Computed values

- BaTeO3 [R3m]: r2SCAN+rVV10 volume 17.0 Å³ per atom; vs experiment: BaTeO3 (P21/m): volume 18.76 Å³/atom (diffraction)
- Sr₂FeO₃ [Immm]: r²SCAN volume 14.9 Å³ per atom
- Rb2Pt2CrS4 [Fmmm]: r2SCAN+rVV10 volume 24.7 Å³ per atom
- SrZn2Sn2 [P4/nmm]: r²SCAN volume 24.4 Å³ per atom
- SiC [R3m]: PET-OMat-S (machine-learned potential) volume 10.8 Å³ per atom; vs experiment: SiC (P3m1): volume 10.33 Å³/atom (diffraction)
- CdP4 [P21/c]: PBE volume 21.1 Å³ per atom; vs experiment: volume 20.67 Å³/atom (diffraction)
- ThCr2Si2-type ScCo₂Si₂: LDA volume 12.9 Å³ per atom
- CsPt2Se3 [R-3m], no spin: r2SCAN+rVV10 volume 27.9 Å³ per atom
- Fe5B [Cmcm]: r²SCAN volume 10.5 Å³ per atom
- N₃Br [Pm]: r²SCAN volume 26.8 Å³ per atom
- LiReO₃ [R3c]: r²SCAN volume 10.0 Å³ per atom
- CaO, -1.6% uniaxial strain along [111]: PBE volume 14.0 Å³ per atom; vs experiment: unstrained CaO (Fm-3m): volume 13.92 Å³/atom (298 K, diffraction)
- NaPdH [P4/mmm]: PBEsol volume 13.5 Å³ per atom
- InAlO₃ [R-3]: r²SCAN volume 10.5 Å³ per atom
- SrFe2O4 [Cmcm]: r2SCAN+U volume 11.5 Å³ per atom; vs experiment: SrFe2O4 (P21/c): volume 14.32 Å³/atom (diffraction)
- AlB₄O₆N [F-43m]: r²SCAN volume 7.5 Å³ per atom